Computed values

- CdO (P63mc), at 4 GPa: DFT-LDA calculated E_gap 0.00 eV [lab value: CdO (Fm-3m) at ambient pressure: optical gap 2.5 eV]
- sulvanite Cu3NbTe4 (P-43m): r2SCAN+rVV10 average volume per atom 25.8 Å³ per atom
- non-crystalline Al2O3-doped HfO2 (20.5 mol% Al2O3): r2SCAN+rVV10 (remark: a learned potential made the glass) mass per unit volume 7.75 g/cm^3
- monoclinic As1 P1 (C2/m), substitutional Si on the P site, optimal growth conditions for forming the defect: r2SCAN+rVV10 with HSE06 band edges (remark: further charges may be stable) energy of formation for net charge +1 with the electron chemical potential at the VBM 0.72 eV, energy of formation for net charge 0 with the electron chemical potential at the VBM 0.80 eV, energy of formation for net charge -1 with the electron chemical potential at the VBM 1.15 eV
- orthorhombic Ca3 Ga8 Zn3 (Immm): r2SCAN meta-GGA ΔEf -0.40 eV atom⁻¹
- tetragonal Nb5 P4 (I4/m): r2SCAN meta-GGA Nb 4d partial density of states at the Fermi level per eV per Nb atom 0.52, P 3p partial density of states at the Fermi level per eV per P atom 0.14
- triclinic Cl1 Cs1 F8 H2 (P-1): r2SCAN + spin-orbit coupling hole-band spin splitting 0.00 meV, spin-splitting coefficient αVB 0.00 eV Å, conduction-band spin splitting Δc 0.00 meV, spin-splitting strength α in the conduction band 0.00 eV Å
- Ba2SrWO6 (R-3): a hybrid's calculation of manganese's light (HSE06 ΔSCF on r2SCAN+U's structure, scaled to measurement) Eem(Mn²⁺) 2.065 eV